Formula	Space group	Case	observed	Theory	Remark	Result
orthorhombic Li2Au	Pnma	-	-	r2SCAN	-	worst-axis ρ_0λ 18.1 ×10⁻¹⁶ Ω m²
triclinic Mn2FePtNi4Pd4	P1	-	-	PET-OMat-S (machine-learned potential)	-	formation energy -0.14 eV per atom
rhombohedral KPu4Br8	R-3m	-	-	r2SCAN+rVV10	-	formation energy -1.75 eV per atom
trigonal RbNaCd2Sb2	P-3m1	-	-	r2SCAN+rVV10	-	nearest-neighbour bond length d(Cd–Sb) 2.85 Å; nearest-neighbour bond length d(Na–Cd) 3.13 Å; nearest-neighbour bond length d(Rb–Sb) 3.76 Å
cubic CuI(110)/tetragonal CdZnTe2(001) [zincblende (100)] interface	-	-	-	r2SCAN+rVV10 with HSE06 band edges	-	VBO (film − the substrate) -0.189 eV; CBO (film − the substrate) 0.837 eV
C15 HfNi2	Fd-3m	-	-	Eliashberg theory (on r2SCAN's linear response, with PBEsol's spin-orbit correction)	-	Sommerfeld constant from r2SCAN with any spin-orbit coupling correction included 5.96 mJ/(mol K²); r2SCAN superconducting critical temperature from the anisotropic Eliashberg equations with any spin–orbit coupling (SOC) correction applied 0.8 K; λ 0.52; isotropic Eliashberg T_c 0.5 K; clean-limit λ_L (r2SCAN, SOC-corrected where applicable) 81 nm; ξ_0 (clean limit, r2SCAN + any SOC correction) 520 nm
tetragonal Y4HfN5	I4	-	-	r2SCAN	-	formation energy -1.97 eV per atom
trigonal Sr2CaMg6N6	P-31m	-	-	LMBJ	-	hole effective mass m_h* harmonically averaged over directions 0.727 m_e
orthorhombic PtRh5Al6	Cmmm	-	-	r2SCAN	-	calculated energy gap 0.00 eV
orthorhombic BaPb2Hf3O9	Cmmm	-	-	r2SCAN	-	calculated minimum direct band gap 3.726 eV
C12H6N4O2S2	P21/c	-	-	r2SCAN+rVV10	-	atomic volume 11.1 Å3/atom
MgCd3STe3	R3m	-	-	PET-OMat-S (machine-learned potential)	without LO-TO splitting	highest Γ-point phonon frequency 271 cm⁻¹
Sc2AgC	R-3m	-	-	r2SCAN	-	Sc 3d PDOS at E_F (states/eV/Sc atom) 0.46; Ag 4d PDOS at E_F (states/eV/Ag atom) 0.044; C 2p PDOS at E_F (states/eV/C atom) 0.11
hcp Cu	P63/mmc	+1.5% biaxial strain in the (0001) plane	unstrained Cu (Fm-3m): volume = 11.81 Å³/atom (diffraction)	MACE-MPA-0 (machine-learned potential)	-	atomic volume 12.3 Å3/atom
tetragonal La12AgAl3	P4/mmm	-	-	r2SCAN	-	Drude plasma energy ħΩ_p 3.22 eV; root-mean-square Fermi velocity 3.09 ×10⁵ m/s; electrical resistivity times electron MFP 16.2 ×10⁻¹⁶ Ω m²; plasma frequency along the direction where it is lowest 2.86 eV; maximum plasma frequency 3.38 eV; resistivity–mean free path product along the best axis 14.9 ×10⁻¹⁶ Ω m²
triclinic C2H6N8O5	P-1	-	-	r2SCAN+rVV10	-	convex hull distance ΔE_hull 690 meV/atom; atomization energy per atom 3.92 eV per atom; crystallographic density D_x 1.91 g cm⁻³